DFT results

Experiment gives MgGeN2 (Pna21) a band gap of 4.28 eV (film, optical transmittance). With optB88-vdW, we obtain for MgGeN2 in R3m (+1.5% biaxial strain in the (0001) plane) a computed band gap of 0.0 eV.

Calculations on Bi$_3$Ce$_2$Li$_2$ in No. 166 with GGA-PBE yield a computed band gap of 0.0 eV.

When ClRb (Fm-3m) is measured, the band gap is 8.2 eV (NaCl type). With HSE06@PBE, we obtain for rock-salt ClRb in No. 225 a computed band gap of 6.3 eV.

Calculations on AlN$_3$ScY in No. 156 (-3% biaxial (0001) strain at constant perpendicular cell length) with r²SCAN yield a computed band gap of 0.6 eV.

With HSE, we obtain for SrTiO2Se in Pmm2 (at 7.5 GPa) a computed band gap of 2.2 eV.

Calculations on B$_{14}$Be$_3$ in No. 160 with r2SCANh yield a computed band gap of 0.0 eV.

Calculations on AgBr$_6$Cs$_2$Lu in No. 225 with HSE yield a computed band gap of 4.3 eV.

Calculations on Br$_3$ClLi$_4$ in No. 221 with HSE06@PBE yield a computed band gap of 6.6 eV.